* Cu8Si (I4/mmm, No. 139): optB86b-vdW volume per atom 11.8 Å³/atom
* MgRh2Zn8 (C2/m): DFT (r2SCAN) volume per atom 14.7 Å³/atom
* Sc2Pd4PbGe (P4/mmm, No. 123): DFT (r2SCAN) volume per atom 17.1 Å³/atom
* Pd4Au7 (P-1, No. 2): SevenNet-l3i5 (machine-learned potential) volume per atom 17.1 Å³/atom
* Zr3PtAl2N (Fd-3m): DFT-PBEsol volume per atom 15.7 Å³/atom
* Ti2NSb (P63/mmc, No. 194): DFT-PBEsol volume per atom 14.2 Å³/atom
* Cu2Au5In (I4/mmm, No. 139): DFT (r2SCAN) volume per atom 16.6 Å³/atom
* Hf2B (R-3m): DFT-PBEsol volume per atom 15.8 Å³/atom
* BeMg3S4 (P-43m, No. 215): DFT-PBEsol volume per atom 20.2 Å³/atom
* Sr3Fe2O8 (R-3m, No. 166): r²SCAN+U volume per atom 13.6 Å³/atom
* NbAu2 (P6/mmm, No. 191): LAK volume per atom 18.1 Å³/atom [experiment: volume 16.89 Å³/atom (diffraction)]
* Cs3Au2I (Immm, No. 71), -2% uniaxial strain along [001]: DFT-PBEsol volume per atom 48.6 Å³/atom
* Cs5As6I (P-6m2, No. 187): r²SCAN+rVV10 volume per atom 39.4 Å³/atom
* PdAu2Sn4 (R-3m): SevenNet-l3i5 (machine-learned potential) volume per atom 23.8 Å³/atom
* AgW2O2Br6 (Cm, No. 8): r²SCAN+U+rVV10 volume per atom 24.3 Å³/atom
* LaP3O9 (C2221, No. 20): hybrid DFT (HSE06) volume per atom 14.1 Å³/atom [experiment: volume 13.90 Å³/atom (diffraction)]
* CuHg2AlTe4 (Pmn21, No. 31): HSE06+D3 volume per atom 29.6 Å³/atom
* ZrCo2In (Immm, No. 71): HISS (remark: doubtful) volume per atom 16.7 Å³/atom
* CdZnSi2P4 (I-4): DFT (r2SCAN) volume per atom 20.1 Å³/atom
* MgV2O6 (C2/m, No. 12): DFT-PBEsol (remark: doubtful: this method may have relaxed the cell to another structure than the given one) volume per atom 13.2 Å³/atom [experiment: volume 11.28 Å³/atom (diffraction)]
* TcMn4Os5 (P4/mmm, No. 123): DFT-PBEsol volume per atom 12.9 Å³/atom
* CdHg3ZnSe5 (Imm2, No. 44), at 2 GPa: r²SCAN+rVV10 volume per atom 26.6 Å³/atom
* CaY2Te4 (P2/m): hybrid DFT (HSE06) volume per atom 34.8 Å³/atom
* Na2HfSeS2 (C2/m, No. 12): DFT (r2SCAN) volume per atom 21.9 Å³/atom
* Pb3CdSe4 (P4/mmm, No. 123), +1% biaxial strain in the (100) plane: r²SCAN-L volume per atom 28.6 Å³/atom
* TiO2(N2O4) (P-1, No. 2): r²SCAN+U+rVV10 volume per atom 12.4 Å³/atom
* CsKAuBi (Ama2, No. 40): hybrid DFT (HSE06) volume per atom 41.2 Å³/atom
* Fr2GeB4O9 (C2, No. 5): DFT (r2SCAN) volume per atom 14.9 Å³/atom
* Mg14GaSb (Amm2, No. 38): DFT (r2SCAN) volume per atom 22.2 Å³/atom
* Cs2AuAs (Cmcm): DFT (r2SCAN) volume per atom 37.1 Å³/atom
* BaCdSiSe4 (Ama2): r²SCAN+rVV10 volume per atom 29.1 Å³/atom
* Cs2LiAmAt6 (Fm-3m): r²SCAN+rVV10 volume per atom 46.2 Å³/atom